tetragonal Mn2SbTeTl (space group P4/nmm) by DFT-r2SCAN -> formation enthalpy -0.32 eV/atom
cubic BiO6Ra2Sm (space group Fm-3m) by DFT-r2SCAN -> shear modulus of elasticity 70 GPa, Young's modulus 177 GPa
tetragonal Al2NP (space group P-4m2) by PET-OMAD-S (machine-learned potential) -> formation enthalpy -0.76 eV/atom
BaTl2 (space group P63/mmc) by DFT-r2SCAN -> lowest principal value of ρ_e-ph at 300 K from the r2SCAN functional 33.60 uOhm cm, resistivity anisotropy ρ_max/ρ_min (r2SCAN) 2.6, resistivity due to phonon scattering at 77 K, calculated with Ziman's formula 9.70 uOhm cm, r2SCAN phonon-limited TCR at 300 K 0.34 % per K, r2SCAN Drude scattering time τ at 300 K 37.7 fs, plasma energy ħω_p (r2SCAN) 1.75 eV
orthorhombic CuRbSe (space group Cmcm) by DFT-HSE06 -> theoretical minimum direct energy gap 2.93 eV, ρ_calc 3.97 g/cc, decomposition energy (negative if stable) 46 meV/atom
rhombohedral Cl3MnNa (space group R3c) by r2SCAN+U+rVV10 -> cell volume per atom 22.6 A^3/atom; vs lab value: Cl3MnNa (R-3): volume = 23.36 Å³/atom (diffraction)
CoNi (space group R-3m) by DFT-r2SCAN -> magnetization M 1.28 μB/atom; vs lab value: Co0.5Ni0.5 (alloy, fcc, Fm-3m): saturation moment per atom = 1.173 μB (298 K)
hexagonal ScTe2Zr (space group P6_3/mmc) by DFT-r2SCAN -> shear modulus of elasticity 54 GPa, Young's modulus 133 GPa